With r²SCAN+rVV10, we obtain for tetragonal ordered BeTe0.75S0.25 (space group P-4m2) a calculated density of 4.63 g/cm³, a formation energy ΔEcp relative to the most competing phases of 72 meV/atom and a cohesive energy per atom of 3.85 eV per atom.
Calculations on orthorhombic KLuBeS3 (space group Cmcm) with DFT (r2SCAN) yield an energy above the convex hull of 43 meV/atom, a cohesive energy per atom of 4.76 eV per atom and a calculated density of 3.90 g/cm³.
Calculations on tetragonal Y2Pd4CuGa3 (space group P-4m2) with DFT (r2SCAN) yield a plasma energy of 4.48 eV, an RMS Fermi velocity of 5.39 ×10⁵ m/s, an interconnect figure of merit ρλ of 14.3 ×10⁻¹⁶ Ω m², a smallest principal plasma frequency of 3.70 eV, a maximum plasma frequency of 4.82 eV and a ρλ along the most favorable axis of 11.9 ×10⁻¹⁶ Ω m².
With perturbation theory (r²SCAN), we obtain for Zn3Al2Te6 (space group R3) a high-frequency dielectric constant used as input to AMSET of 7.4.
With hybrid DFT (HSE06), we obtain for orthorhombic CrAlSi (space group Fdd2) a theoretical bandgap Eg for a single spin orientation of 1.30 eV.
With DFT (r2SCAN), we obtain for rhombohedral Ga5Al2SbAs6 (space group R3m) (uniaxially strained by +2% along [11-20]) a lowest optical phonon frequency at Γ (imaginary shown as negative) of 33.37 cm-1.
Calculations on orthorhombic Sr5Si2P6 (space group Pbam) (300 K) with r²SCAN+rVV10 yield a median mean free path of heat carriers of 23 nm, a median phonon group velocity (heat-carrying modes) of 2.5 km/s and a median lifetime of the phonons responsible for heat conduction of 9.3 ps.
With revPBE, we obtain for xenotime YbPO4 an atomic volume of 12.5 Å³/atom. In experiments on it, the volume is 11.52 Å³/atom (diffraction).